compound; symmetry; method; remark; result; lab value
TeO2; C2; r²SCAN; -; "highest phonon frequency 790 cm-1; highest longitudinal phonon frequency at gamma 790 cm-1; mean phonon frequency 334 cm-1; Debye temperature of the mean phonon frequency 640 K; widest phonon gap 62 cm-1; zero point energy 62.1 meV/atom"; TeO2 (P43212): Debye temperature = 232 K (calorimetric, specific heat down to 0.06 K)
HgZnSe4C4N4; I-4; r²SCAN; -; "highest phonon frequency 2220 cm-1; mean phonon frequency 421 cm-1; Debye temperature of the mean phonon frequency 808 K; widest phonon gap 1514 cm-1; zero point energy 78.3 meV/atom; isochoric specific heat at 298 K 0.397 J/(g K)"; -
W2N3; P63/mmc; r2SCAN+rVV10; has imaginary modes; highest phonon frequency 713 cm-1; -
Ti2RhSr3O9; P-3m1; r²SCAN; "has imaginary modes; may be too low, without LO-TO splitting"; highest phonon frequency 826 cm-1; -
rhabdophane-type CePO4; -; r2SCAN+U; -; "highest phonon frequency 1143 cm-1; highest longitudinal phonon frequency at gamma 1136 cm-1; mean phonon frequency 456 cm-1; Debye temperature of the mean phonon frequency 874 K; widest phonon gap 320 cm-1; zero point energy 84.7 meV/atom"; -
SrV2(P2O7)2; P-1; r2SCAN+U; -; "highest phonon frequency 1277 cm-1; highest longitudinal phonon frequency at gamma 1269 cm-1; mean phonon frequency 507 cm-1; Debye temperature of the mean phonon frequency 972 K; widest phonon gap 164 cm-1; zero point energy 94.3 meV/atom"; -
Li3Ca2USe6; C2/m; r²SCAN; -; "highest phonon frequency 314 cm-1; highest longitudinal phonon frequency at gamma 284 cm-1; mean phonon frequency 150 cm-1; Debye temperature of the mean phonon frequency 288 K; widest phonon gap 0 cm-1; zero point energy 27.9 meV/atom"; -
Ba2ZnGe2OS6; P-421m; r²SCAN; -; "highest phonon frequency 700 cm-1; highest longitudinal phonon frequency at gamma 700 cm-1; mean phonon frequency 217 cm-1; Debye temperature of the mean phonon frequency 416 K; widest phonon gap 197 cm-1; zero point energy 40.4 meV/atom"; -
CaSrS2; P4/nmm; r2SCAN+rVV10; -; "highest phonon frequency 344 cm-1; highest longitudinal phonon frequency at gamma 344 cm-1; mean phonon frequency 181 cm-1; Debye temperature of the mean phonon frequency 347 K; widest phonon gap 0 cm-1; zero point energy 33.6 meV/atom"; -
Ni13Dy3B2; P6/mmm; r²SCAN; -; "highest phonon frequency 640 cm-1; mean phonon frequency 220 cm-1; Debye temperature of the mean phonon frequency 422 K; widest phonon gap 138 cm-1; zero point energy 40.9 meV/atom; isochoric specific heat at 298 K 0.315 J/(g K)"; -
SrFe3(PO4)3; Imma; r2SCAN+U; -; "highest phonon frequency 1166 cm-1; highest longitudinal phonon frequency at gamma 1159 cm-1; mean phonon frequency 463 cm-1; Debye temperature of the mean phonon frequency 889 K; widest phonon gap 230 cm-1; zero point energy 86.1 meV/atom"; -
τ-Co21V2B6; -; r²SCAN; -; "highest phonon frequency 594 cm-1; mean phonon frequency 290 cm-1; Debye temperature of the mean phonon frequency 556 K; widest phonon gap 148 cm-1; zero point energy 53.9 meV/atom; isochoric specific heat at 298 K 0.431 J/(g K)"; -